Computed values

Na₃U₃SnS₈ [#166] by r²SCAN → volume 25.0 Å³/atom
SrAg6Al4Ge2O12 [Cm] by r²SCAN → volume 12.4 Å³/atom
Sc₂SnN [#166] by r2SCAN+D3(BJ)-ATM → volume 16.8 Å³/atom
TaNb₂MoS₈ [#187], +4.5% uniaxial strain along [1-100] by rev-vdW-DF2 → volume 19.5 Å³/atom
Mg2Rh4GaSi [P4/mmm] by r²SCAN → volume 13.5 Å³/atom
Cd₄HgSeTe₄ [#82] by Stillinger-Weber (force field) → volume 32.6 Å³/atom
MnPd5Ag2 [I4/mmm] by r²SCAN → volume 15.4 Å³/atom
TiCu₃P₂ [#10] by r2SCAN+rVV10 → volume 13.8 Å³/atom
KNa₂NpI₆ [#146] by r2SCAN+rVV10 → volume 41.4 Å³/atom
Zr₈In₄Cd₃Ga [#139], -0.5% uniaxial strain along [001] by GGA-PBEsol → volume 20.6 Å³/atom
LuBiO₂I₂ [#99] by LDA → volume 22.4 Å³/atom
KI2 [R-3m] by WC → volume 53.0 Å³/atom
NbMoSi₄ [#12] by r²SCAN → volume 14.0 Å³/atom
Ba₂BiTeO₆ [#225] by r²SCAN → volume 16.3 Å³/atom
Zr₄NiGa [#124] by r²SCAN → volume 19.4 Å³/atom
ScGa₃O₃ [#12] by r²SCAN → volume 14.2 Å³/atom
Cs₂Li₂GeS₄ [#2] by r2SCAN+rVV10 → volume 26.5 Å³/atom
Ti₅Cu₃ [#123] by GGA-PBEsol → volume 14.6 Å³/atom
RbTlIn2Se2 [P-1] by WC → volume 30.8 Å³/atom
Pt₂Te₃S [#12] by r2SCAN+rVV10 → volume 26.1 Å³/atom
TiNb2V [F-43m] by HSE → volume 16.4 Å³/atom
UCo4Ga [F-43m] by GGA-PBEsol → volume 12.7 Å³/atom
KCo3Ru4O12 [P-1], no spin by r²SCAN → volume 10.7 Å³/atom
C₁₂H₁₂Ag₂CoN₈ [#114] by r2SCAN+rVV10 → volume 10.8 Å³/atom
LuWN3 [Pm] by PET-MAD-S 1.6 (machine-learned potential) → volume 14.6 Å³/atom
Li₂PdCu [#225] by r²SCAN → volume 12.5 Å³/atom
Ni₀.₅Fe₁.₅GeO₄ [#227], randomly mixed alloy by r2SCAN+U → volume 10.5 Å³/atom
C₁₅H₁₀BBrF₂N₂ [#2] by r2SCAN+rVV10 → volume 10.3 Å³/atom
CsTlHgBr₄ [#11] by r2SCAN+rVV10 → volume 35.4 Å³/atom
ThOS [#129] by RPBE → volume 18.3 Å³/atom; vs experiment: volume = 17.62 Å³/atom (100 K, diffraction)
Ca₂SiAl [#63] by r²SCAN → volume 23.3 Å³/atom
Cr₂AlC [#166] by r²SCAN → volume 11.9 Å³/atom